TaRuCoGa in P-43m, No. 215; PBEsol+DMFT; electronic heat capacity coefficient γ 11.576 mJ/(mol K²)
La6CoRhIn2 in P-1, No. 2; r2SCAN; energy above hull 65 meV/atom; cohesive energy 4.29 eV/atom; states at Fermi level 0.86 per eV per atom; unenhanced Sommerfeld coefficient 20.2 mJ/(mol K²); density 6.45 g/cm³
Pa2OsSi2 in Immm, No. 71; r2SCAN; energy above hull 0.0 meV/atom; cohesive energy 6.70 eV/atom; states at Fermi level 1.03 per eV per atom; unenhanced Sommerfeld coefficient 12.15 mJ/(mol K²); density 12.5 g/cm³; formation energy with spin-orbit coupling -0.698 eV/atom
V3Fe2Pt3 in Immm, No. 71; r2SCAN; energy above hull 77 meV/atom; cohesive energy 5.49 eV/atom; states at Fermi level 0.66 per eV per atom; unenhanced Sommerfeld coefficient 12.48 mJ/(mol K²); density 12.66 g/cm³; formation energy with spin-orbit coupling -0.433 eV/atom
Ca2Cu3ZnAs4 in P-4m2, No. 115; r2SCAN; energy above hull 55 meV/atom; cohesive energy 3.47 eV/atom; states at Fermi level 0.12 per eV per atom; unenhanced Sommerfeld coefficient 2.9 mJ/(mol K²); density 5.82 g/cm³
Ho2MgGeO6 in P21/c; a learned potential, harmonic, at constant volume, without any electrons' part, on a structure that the potential relaxed and DFT didn't; harmonic heat capacity at 298 K by a learned potential 188 J/(mol K)
Sr2MgRhO6 in I4/m, No. 87; r2SCAN; vibrational entropy (50 K) 15 J/(mol K); vibrational entropy (100 K) 58 J/(mol K); vibrational entropy (200 K) 146 J/(mol K); vibrational entropy (298 K) 219 J/(mol K); vibrational entropy (600 K) 372 J/(mol K); vibrational entropy (1000 K) 495 J/(mol K)
Ag3In in P-6m2, No. 187; r2SCAN; lowest optical phonon at the zone centre (negative if imaginary) 51.11 cm⁻¹; mean linear thermal expansion coefficient at 300 K 24.91 10⁻⁶/K; thermal expansion coefficient across the c axis at 300 K 30.08 10⁻⁶/K; thermal expansion coefficient along the c axis at 300 K 14.58 10⁻⁶/K; mean Grüneisen parameter at 300 K 2.867; heat capacity at constant pressure at 300 K 105.04 J/(mol K) [measured: Ag3In (alloy, P63/mmc): linear thermal expansion coefficient = 18.63 10⁻⁶/K (343 to 523 K, thermomechanical analysis)]
Ti6FeAl2 in P-62m, No. 189; r2SCAN; energy above hull 60 meV/atom; cohesive energy 4.68 eV/atom; states at Fermi level 0.99 per eV per atom; unenhanced Sommerfeld coefficient 21.06 mJ/(mol K²); density 4.55 g/cm³
Sr3Al2Si2 in Immm, No. 71; r2SCAN; energy above hull 0.0 meV/atom; cohesive energy 3.61 eV/atom; states at Fermi level 0.27 per eV per atom; unenhanced Sommerfeld coefficient 4.48 mJ/(mol K²); density 3.16 g/cm³
AgIn with 5 of 10 In atoms replaced by Pb; r2SCAN (remark: it fails the test of stability); volume change on forming from the elements -0.09 %; heat of formation 0.0588 eV/atom; energy above competing phases 0.1002 eV/atom
Sc2FeAl4Si2 in I4/mmm, No. 139; r2SCAN; energy above hull 31 meV/atom; cohesive energy 4.53 eV/atom; states at Fermi level 0.39 per eV per atom; unenhanced Sommerfeld coefficient 8.28 mJ/(mol K²); density 3.44 g/cm³
Sr2MgGa2As4 in C2/m, No. 12; r2SCAN; energy above hull 109 meV/atom; cohesive energy 3.34 eV/atom; states at Fermi level 0.03 per eV per atom; unenhanced Sommerfeld coefficient 0.72 mJ/(mol K²); density 4.90 g/cm³
TlPbZrNbO6 in R3m, No. 160, element: Zr; harmonic phonons in HSE06 (as a correction to r2SCAN's); ratio of the lowest phonon gap's upper edge to its lower (1 if there is no gap) by HSE06 1.03; zero-point energy by HSE06 53.3 meV per atom; vibrational entropy at 298 K by HSE06 262 J/(mol K); harmonic heat capacity at 298 K by HSE06 206 J/(mol K); mean frequency of Zr's vibrations by HSE06 211 cm⁻¹; mean force constant of Zr by HSE06 301 N/m
CrCoPt6 in P4/mmm, No. 123; r2SCAN; energy above hull 1 meV/atom; cohesive energy 5.52 eV/atom; states at Fermi level 1.20 per eV per atom; unenhanced Sommerfeld coefficient 22.64 mJ/(mol K²); density 18.16 g/cm³; formation energy with spin-orbit coupling -0.215 eV/atom
ScAuIn2 in I4/mmm; r2SCAN; energy above hull 41 meV/atom; cohesive energy 3.60 eV/atom; states at Fermi level 0.33 per eV per atom; unenhanced Sommerfeld coefficient 3.08 mJ/(mol K²); density 9.32 g/cm³; formation energy with spin-orbit coupling -0.545 eV/atom
Ba3Sr4Ag2 in C2/m, No. 12; r2SCAN; energy above hull 29 meV/atom; cohesive energy 2.23 eV/atom; states at Fermi level 0.69 per eV per atom; unenhanced Sommerfeld coefficient 14.76 mJ/(mol K²); density 3.58 g/cm³
Ti4GaAl5 in P4/m, No. 83; r2SCAN; energy above hull 11 meV/atom; cohesive energy 4.42 eV/atom; states at Fermi level 0.56 per eV per atom; unenhanced Sommerfeld coefficient 13.2 mJ/(mol K²); density 4.14 g/cm³
Zr3O3N2 in Cm, No. 8; r2SCAN; isochoric heat capacity (50 K) 16.8 J/(mol K); isochoric heat capacity (100 K) 56.0 J/(mol K); isochoric heat capacity (200 K) 116.8 J/(mol K); isochoric heat capacity (298 K) 149.6 J/(mol K); isochoric heat capacity (600 K) 184.0 J/(mol K); isochoric heat capacity (1000 K) 193.6 J/(mol K)
TlSe in I4/mmm, No. 139; r2SCAN, harmonic; ratio of the lowest phonon gap's upper edge to its lower (1 if there is no gap) by r2SCAN 1; zero-point energy by r2SCAN 14.2 meV per atom; vibrational entropy at 298 K by r2SCAN 105.8 J/(mol K) [measured: TlSe (I4/mcm): standard entropy = 102.6 J/(mol K) (298 K)]
MgBeSn2As4 in I-4, No. 82; r2SCAN; lowest optical phonon at the zone centre (negative if imaginary) 74.06 cm⁻¹; mean linear thermal expansion coefficient at 300 K 5.382 10⁻⁶/K; mean Grüneisen parameter at 300 K 0.645; heat capacity at constant pressure at 300 K 181.44 J/(mol K); entropy at 298.15 K 252.80 J/(mol K)
ZrNb2Te6 in C2/m, No. 12; r2SCAN+rVV10; energy above hull 58 meV/atom; cohesive energy 4.50 eV/atom; states at Fermi level 0.27 per eV per atom; unenhanced Sommerfeld coefficient 5.67 mJ/(mol K²); density 6.85 g/cm³; formation energy with spin-orbit coupling -0.657 eV/atom
Ni5Pt6Al in C2/m, No. 12; r2SCAN; energy above hull 5 meV/atom; cohesive energy 5.40 eV/atom; states at Fermi level 0.74 per eV per atom; unenhanced Sommerfeld coefficient 21.0 mJ/(mol K²); density 15.53 g/cm³; formation energy with spin-orbit coupling -0.307 eV/atom
SnGeOF2 in C2/m, No. 12; r2SCAN+rVV10; vibrational entropy (50 K) 20.5 J/(mol K); vibrational entropy (100 K) 53.5 J/(mol K); vibrational entropy (200 K) 110.0 J/(mol K); vibrational entropy (298 K) 151.0 J/(mol K); vibrational entropy (600 K) 231.5 J/(mol K); vibrational entropy (1000 K) 294.0 J/(mol K)